Calculated properties

Fe₂Ni (Pnma) by r2SCAN+SOC → μ₀M_spin 2.15 T
K₈Bi₂Te (Immm) by r2SCAN+rVV10 → K 3p electron count per atom (filled states) 6.0, occupied K 3p band centre relative to the VBM -15.03 eV, Bi 6s electron count per atom (filled states) 1.8, occupied Bi 6s band centre relative to the VBM -9.02 eV, Bi 6p electron count per atom (filled states) 4.8, occupied Bi 6p band centre relative to the VBM -0.43 eV
RbNbO₃ (rubidium niobate) (P4mm), O self-interstitial, in the growth that favours it most by r2SCAN with HSE06 band edges (remark: further charges may be stable) → charge-state 0 formation energy (E_F at the VB maximum) 2.11 eV, charge-state -2 formation energy (E_F at the VB maximum) 5.80 eV
BaGdCuSe₂S (Cmcm) by r2SCAN+rVV10 → effective hole mass parallel to a 0.50 m0, m_h* along b 1.3 m0, m*_h,∥c 1.8 m0
tolbachite (copper dichloride) (C2/m) by r2SCAN0 (remark: in its own antiferromagnetic order) → magnetic moment 0.00 μ_B/atom
LaCuAlSi2 (I-4m2) by r²SCAN → principal component of the electric field gradient at the silicon site 3.59 ×10²¹ V/m², silicon electric field gradient (EFG) asymmetry parameter 0.07
Chevrel-phase LaMo₆Se₈ by r²SCAN → μ_0M 0.025 T, spin polarisation P(E_F) -14 %
SnTeS₄ (C2/m), two-dimensional crystal, 2 layers by HSE06+D3 → energy of cleavage 0.22 J m-2
Au₃GaAl (Pmmn) by r²SCAN → E_f -0.23 eV/atom
SiSe₂ (silicon(IV) selenide) (P2₁/c), -3% uniaxial strain along [010] by HSE → distance from Se to its farthest first-shell neighbor 2.297 Å, mean ε_trans 1.348 %
LaCu₂BiO₂Se₂ (P4mm), In replacing Bi, 1 in 4 by HSE (remark: doubtful: it includes the strain energy of another functional's geometry) → substitution energy 0.29 eV
Ca2Rh3Sb (R-3m) by r²SCAN → E_f -0.69 eV/atom
Nb₅S₄ (I4/m) by r²SCAN → shear modulus 66 GPa, Young's modulus 171 GPa
hexagonal nickel sulphide by HSE → calculated E_g 2.16 eV [measured: band gap = 0.15 eV (hexagonal NiAs-type, low-temperature phase, single crystal, optical reflectivity)]
Co₃Ag₂Cu₂ (R3m) by GGA-PBEsol → mean atomic volume 12.6 Å^3/atom
Ce₂H₂I₃Cl (P3m1) by r2SCAN+rVV10 → mean atomic volume 27.2 Å^3/atom
C₆H₅BrN₂O₂ (Pna2₁) by r2SCAN+rVV10 → principal component of the electric field gradient at the bromine site 76.0 ×10²¹ V/m², bromine electric field gradient (EFG) asymmetry parameter 0.06, magnitude of the Br quadrupole coupling constant 568 MHz, highest nuclear quadrupole resonance frequency of bromine 284 MHz
Ba₃Al₂ZrO₈ (P-3m1) by r²SCAN → magnitude of the Zr quadrupole coupling constant 9.02 MHz, highest nuclear quadrupole resonance frequency of zirconium 2.71 MHz
Li₂MnSiO₄ (dilithium manganese silicate) (Pc), at 300 K by r2SCAN+U → median mean free path of heat carriers 56 nm, median velocity of the phonons responsible for heat conduction 3.4 km/s, median relaxation time τ of the heat carriers 14 ps
α-silver gallate, +1.5% biaxial strain in the (0001) plane by GLLB-SC → electron effective mass m* 0.34 m0
Cr(NH3)F3 (Aem2) by r2SCAN+U+rVV10 → density-of-states mass m_d* for holes 11 m0, effective density of states at the valence band edge at 300 K 9.1e+20 per cm³, valence-band separation E_v1 − E_v2 within the VBM spin channel 0.02 eV
double perovskite LiSr₂ReO₆ (I4/m) by r²SCAN → mass per unit volume 6.33 g/cm^3, cohesion energy 5.55 eV/atom
YPtGe (Pnma) by r²SCAN → slope of ω(P) for the highest-energy phonon 3.0 cm-1/GPa, mode Grüneisen parameter of the highest-frequency phonon 1.66, lowest mode Grüneisen parameter γ_i, excluding modes below 50 cm-1 1.2, bulk modulus B 129 GPa
AlSnO3 (P-31m), (11-20) surface, 5.0 Å film by HISS (remark: doubtful: it includes the strain energy of another functional's geometry) → E_surf 1.11 J m-2
NbBr4 (C2/m), electrons by HSE06+SOC → thermopower S with 1e+18 carriers/cm³ at 300 K -589 μV K⁻¹, thermopower S with 1e+19 carriers/cm³ at 300 K -392 μV K⁻¹, thermopower S with 1e+20 carriers/cm³ at 300 K -204 μV K⁻¹, thermopower S with 1e+21 carriers/cm³ at 300 K -65 μV K⁻¹
LiTl₂HgBr₅ (Cmc2₁) by r2SCAN+rVV10 → shortest Li–Br bond length 2.45 Å, shortest Hg–Br bond length 2.70 Å, shortest Tl–Br bond length 3.19 Å
Y3Sc2Sb3 (P63/mcm) by r2SCAN+rVV10 → bulk resistivity times mean free path along the axis where the product is largest 38.2 ×10⁻¹⁶ Ω m², transport spin polarization 29 %
Sr₉YAg₄Zn₂ (P1), close pair by GGA-PBEsol → DOS near E_F (about ±0.4 eV) 0.876 states/eV per atom
BaCoRuP₂ (I-4m2) by r²SCAN → bare intraband plasma frequency ħω_p 3.38 eV, smallest principal value of unscreened ħω_p 2.17 eV, lowest bulk plasmon energy 13.27 eV, solar absorptance α_s (opaque) 54 %, fraction of daylight transmitted by a 10-nm-thick film 35 %, hyperbolic bandwidth 0.00 eV
double perovskite La₂MgIrO₆ by r²SCAN → hull distance 0.0 meV per atom, cohesion energy 6.15 eV/atom, mass per unit volume 7.88 g/cm^3, formation energy with SOC -2.790 eV/atom, cohesive energy with SOC 6.07 eV/atom
LaCuO₂ (P6₃/mmc) by r²SCAN → in-plane (ab) hole effective mass 9.9 m0, m*_h,∥c 1.6 m0
FeAlBr6 (Cm) by r2SCAN+U+rVV10 → hull distance 61 meV per atom, mass per unit volume 3.45 g/cm^3